Computed values

[r2SCAN] tetragonal Ga₄PdNi₃Y₂ (P4̄m2): hull distance = 19 meV per atom, E_coh = 4.43 eV atom⁻¹, electronic density of states at the Fermi level N(EF) = 0.58 per eV per atom, unrenormalized Sommerfeld coefficient γ0 = 13.7 mJ/(mol K²), ρ_calc = 7.46 g/cm^3
[r2SCAN] orthorhombic Ga₂Zn₂Cu₇ (Imm2): hull distance = 70 meV per atom, E_coh = 3.30 eV atom⁻¹, electronic density of states at the Fermi level N(EF) = 0.25 per eV per atom, unrenormalized Sommerfeld coefficient γ0 = 6.6 mJ/(mol K²), ρ_calc = 8.47 g/cm^3
[r2SCAN] orthorhombic Al₂Ni₈P (Immm): hull distance = 92 meV per atom, E_coh = 4.75 eV atom⁻¹, electronic density of states at the Fermi level N(EF) = 0.53 per eV per atom, unrenormalized Sommerfeld coefficient γ0 = 13.8 mJ/(mol K²), ρ_calc = 7.48 g/cm^3
[PBEsol+DMFT] tetragonal RhIr₃La₂Ge₄ (P4̄m2), 10 GPa: linear specific heat coefficient γ = 15.22 mJ/(mol K²)
[r2SCAN] hexagonal Sn₃Co₂Ti₃ (P6̄2m): hull distance = 98 meV per atom, E_coh = 4.43 eV atom⁻¹, electronic density of states at the Fermi level N(EF) = 0.66 per eV per atom, unrenormalized Sommerfeld coefficient γ0 = 12.40 mJ/(mol K²), ρ_calc = 7.57 g/cm^3, formation energy per atom including spin-orbit coupling = -0.273 eV atom⁻¹
[r2SCAN] Fe3NiPt12 (P4/mmm): hull distance = 11 meV per atom, E_coh = 5.67 eV atom⁻¹, electronic density of states at the Fermi level N(EF) = 0.69 per eV per atom, unrenormalized Sommerfeld coefficient γ0 = 25.9 mJ/(mol K²), ρ_calc = 18.26 g/cm^3, formation energy per atom including spin-orbit coupling = -0.229 eV atom⁻¹
[PBEsol+DMFT] trigonal RuW₂ (P3̄m1): linear specific heat coefficient γ = 8.181 mJ/(mol K²)
[r2SCAN] monoclinic Nb₂ZrZnO₈ (P2): isochoric molar heat capacity at 50 K = 32 J/(mol K), isochoric molar heat capacity at 100 K = 92 J/(mol K), isochoric molar heat capacity at 200 K = 181 J/(mol K), isochoric molar heat capacity at 298 K = 228 J/(mol K), isochoric molar heat capacity at 600 K = 277 J/(mol K), isochoric molar heat capacity at 1000 K = 290 J/(mol K)
[r2SCAN] tetragonal AlZn₂Ag₉ (P4/mmm): hull distance = 30 meV per atom, E_coh = 2.71 eV atom⁻¹, electronic density of states at the Fermi level N(EF) = 0.27 per eV per atom, unrenormalized Sommerfeld coefficient γ0 = 7.7 mJ/(mol K²), ρ_calc = 9.44 g/cm^3
[PET-OMAD-S (machine-learned potential)] GaN: standard entropy at 298.15 K = 33.80 J/(mol K); vs experiment: standard entropy 36.5 J/(mol K) (powder, 298 K, heat-capacity calorimetry)
[PBEsol+DMFT] rhombohedral VTa₂HfC₃ (R3m): linear specific heat coefficient γ = 19.964 mJ/(mol K²)
[r2SCAN+rVV10] rhombohedral Ir₂Ac₄S (R3̄m): hull distance = 0.0 meV per atom, E_coh = 5.94 eV atom⁻¹, electronic density of states at the Fermi level N(EF) = 0.15 per eV per atom, unrenormalized Sommerfeld coefficient γ0 = 2.38 mJ/(mol K²), ρ_calc = 9.65 g/cm^3, formation energy per atom including spin-orbit coupling = -1.100 eV atom⁻¹